DFT results

crystal & symmetry & case & functional & result & experiment \\
\hline
SrRh$_{2}$As$_{2}$ & I4/mmm, tetragonal & - & r2SCAN & per-axis rms displacement of Sr atoms from equilibrium at 298 K 0.106 Å; per-axis rms displacement of Rh atoms from equilibrium at 298 K 0.095 Å; per-axis rms displacement of As atoms from equilibrium at 298 K 0.095 Å & - \\
AgBSe$_{2}$ & Cm, monoclinic & - & r²SCAN+rVV10 & formation energy relative to the convex hull 122 meV/atom; cohesive energy of the solid 3.77 eV per atom; density 4.91 g/cm³ & - \\
Fe$_{4}$Ni$_{15}$Si & P4/mmm, tetragonal & - & r2SCAN & Fe 3d partial density of states at the Fermi level per eV per Fe atom 0.25; Ni 3d partial density of states at the Fermi level per eV per Ni atom 0.65; Si 3p partial density of states at the Fermi level per eV per Si atom 0.20 & - \\
Cu$_{8}$Ni$_{4}$InSn$_{3}$ & I4mm, tetragonal & - & PET-OMat-S (machine-learned potential) & formation energy per atom 0.0 eV per atom & - \\
C$_{8}$H$_{6}$Br$_{2}$Cl$_{2}$CuN$_{4}$ & P2$_{1}$/c, monoclinic & - & r²SCAN+rVV10 shifted to the HSE06 gap & refractive index extrapolated to infinite wavelength 1.87; high-frequency dielectric constant 3.48; refractive index at 589 nm 1.93; long-wavelength Δn 0.275; optical birefringence at 589 nm 0.281; lowest photon energy with direct absorption coefficient α$_{dir}$ ≥ 1 μm⁻¹ 2.75 eV & - \\
HfTi$_{4}$Se$_{8}$ & R$\bar{3}$m, rhombohedral & - & r2SCAN & average net Bader charge per Hf atom 2.02 e; average net Bader charge per Ti atom 1.62 e; average net Bader charge per Se atom -1.06 e & - \\
orthorhombic BeSiN$_{2}$ & Pna2$_{1}$, orthorhombic & - & r²SCAN+rVV10 & bulk modulus K 238 GPa & - \\
GdB$_{3}$O$_{6}$ & C2/c, monoclinic & - & r2SCAN & cell volume per atom 10 Å³ per atom & volume = 9.81 Å³/atom (diffraction) \\
MnCo & P4/mmm, tetragonal & - & PBEsol & cell volume per atom 10 Å³ per atom & - \\
Li$_{4}$PdCd & Cmcm, orthorhombic & - & r2SCAN & reflectivity (450 nm) 58 %; reflectivity (550 nm) 75 %; reflectivity (633 nm) 80 %; reflectivity (650 nm) 81 % & - \\
Na$_{3}$Ac$_{2}$(BO$_{3}$)$_{3}$ & Amm2, orthorhombic & - & HSE06 & computed band gap 5.2 eV & - \\
Cs3CeHo2Te6 & C2/m & - & r²SCAN+rVV10 & electron density-of-states effective mass 3.9 mₑ; effective density of states in the conduction band at 300 K 2e+20 per cm³; spacing of the two lowest conduction bands in the spin channel of the CBM 0.00 eV; density of states effective mass of holes 18 mₑ; N$_{V}$ (300 K) 1.9e+21 per cm³; energy separation to the next valence band of the same spin 0.69 eV & - \\
Ag$_{2}$MgF$_{5}$ & Pbcn, orthorhombic & - & r2SCAN & slope of ln(magnetic moment) vs. ln(volume) 0.02; bulk modulus −V(∂P/∂V) 32.6 GPa & - \\
YZrAu$_{4}$Zn$_{2}$ & P4/mmm, tetragonal & - & r2SCAN & occupation n_3d per Zn atom 10; occupied Zn 3d band center relative to the Fermi level -7.48 eV & - \\
Sr2NdCu2GaO7 & No. 46 & - & r²SCAN+U & average net Bader charge per Sr atom 1.61 e; average net Bader charge per Nd atom 2.19 e; average net Bader charge per Cu atom 1.10 e; average net Bader charge per Ga atom 1.85 e; average net Bader charge per O atom -1.35 e & - \\
Lu2Zr2O7 & C2/m & (110) surface, 16.3 Å film & HSE06 & surface IP 7.5 eV & - \\